YBiO2Se (space group P21/m) was studied in HSE06, where its theoretical minimum direct band gap equals 3.32 eV, its bandgap calculated with spin–orbit coupling (SOC) equals 2.46 eV and its theoretical direct band gap with SOC equals 2.76 eV. Within HSE06, RbCaPuBr6 (space group P-31c) is found to have a theoretical minimum direct band gap of 3.53 eV. Ca2VO4 (space group Pbam) was studied in HSE06, where its theoretical minimum direct band gap equals 3.29 eV. PrLuSe3 (space group Cmcm) was studied in HSE06 (remark: 4f levels left out), where its theoretical minimum direct band gap equals 1.61 eV and its bandgap calculated with spin–orbit coupling (SOC) equals 1.06 eV. In experiments on it, the band gap is 1.56 eV (powder, diffuse reflectance). Within HSE06, RbKF2 (space group R-3m) is found to have a theoretical minimum direct band gap of 7.97 eV and a bandgap calculated with spin–orbit coupling (SOC) of 7.93 eV. C12H16N2O12 (space group P-1) was studied in HSE06, where its theoretical minimum direct band gap equals 4.51 eV and its bandgap calculated with spin–orbit coupling (SOC) equals 4.45 eV. RbBa2PaO5 (space group Immm) was studied in r²SCAN, where its theoretical minimum direct band gap equals 3.47 eV and its bandgap calculated with spin–orbit coupling (SOC) equals 3.04 eV. WO3 (space group R-3c) was studied in HSE06, where its theoretical minimum direct band gap equals 2.15 eV, its bandgap calculated with spin–orbit coupling (SOC) equals 2.02 eV and its theoretical direct band gap with SOC equals 2.05 eV. When WO3 (P21/c) is measured, the smallest direct gap is 3.5 eV (direct optical gap, photoelectrochemical). When WO3 (phase not stated) is measured, the band gap is 2.8 eV (orthorhombic). Sr6N3Br2Cl (space group P-3m1) was studied in HSE06, where its theoretical minimum direct band gap equals 2.93 eV and its bandgap calculated with spin–orbit coupling (SOC) equals 2.91 eV. Nb2Fe2BiSb (space group Pm) was studied in r²SCAN, where its theoretical minimum direct band gap equals 1.05 eV and its bandgap calculated with spin–orbit coupling (SOC) equals 0.76 eV. BaCoTeO6 (space group C2) was studied in HSE06, where its theoretical minimum direct band gap equals 3.14 eV and its bandgap calculated with spin–orbit coupling (SOC) equals 3.13 eV. Within G₀W₀@r2SCAN, chalcopyrite AgAlSe2 (geometry: r2SCAN) is found to have a theoretical minimum direct band gap of 2.60 eV. When AgAlSe2 (I-42d) is measured, the band gap is 2.55 eV. Within r2SCAN+rVV10, Te2O5 (space group P21) is found to have a theoretical minimum direct band gap of 2.66 eV. Li6Sr3Nb2O11 (space group Pmma) was studied in HSE06, where its theoretical minimum direct band gap equals 5.28 eV and its bandgap calculated with spin–orbit coupling (SOC) equals 5.20 eV. RbBiBe2F8 (space group R32) was studied in HSE06, where its theoretical minimum direct band gap equals 7.05 eV, its bandgap calculated with spin–orbit coupling (SOC) equals 5.97 eV and its theoretical direct band gap with SOC equals 5.97 eV. Within HSE06, CaBiSc2O6 (space group R3) is found to have a theoretical minimum direct band gap of 1.36 eV and a bandgap calculated with spin–orbit coupling (SOC) of 1.29 eV. Within HSE06, GeO2 (space group C2/m) is found to have a theoretical minimum direct band gap of 4.37 eV and a bandgap calculated with spin–orbit coupling (SOC) of 4.28 eV. In experiments on GeO2 (amorphous), the optical gap is 5.63 eV. In experiments on GeO2 (rutile, P42/mnm), the band gap is 4.68 eV. Within HSE06, MnZrSe4 (space group P2/m) is found to have a theoretical minimum direct band gap of 0.46 eV. Within HSE06, HoMo2SbO9 (space group C2/c) (remark: 4f levels left out) is found to have a theoretical minimum direct band gap of 4.26 eV, a bandgap calculated with spin–orbit coupling (SOC) of 4.21 eV and a theoretical direct band gap with SOC of 4.26 eV. PtAlCrSe4 (space group P21/m) was studied in r2SCAN+rVV10, where its theoretical minimum direct band gap equals 0.80 eV. Within HSE06, orthorhombic ZnSb (space group Pbca) is found to have a theoretical minimum direct band gap of 0.98 eV. Li8CuN3 (space group C2/m) was studied in HSE06, where its theoretical minimum direct band gap equals 1.87 eV and its bandgap calculated with spin–orbit coupling (SOC) equals 1.40 eV. Within HSE06, CaTi2SnO6 (space group Amm2) is found to have a theoretical minimum direct band gap of 2.99 eV, a mass density of 4.51 g/cm³ and a decomposition energy (negative if stable) of 44 meV per atom. Within HSE06, LiAg(NO3)2 (space group C2/c) is found to have a theoretical minimum direct band gap of 3.56 eV and a bandgap calculated with spin–orbit coupling (SOC) of 3.53 eV.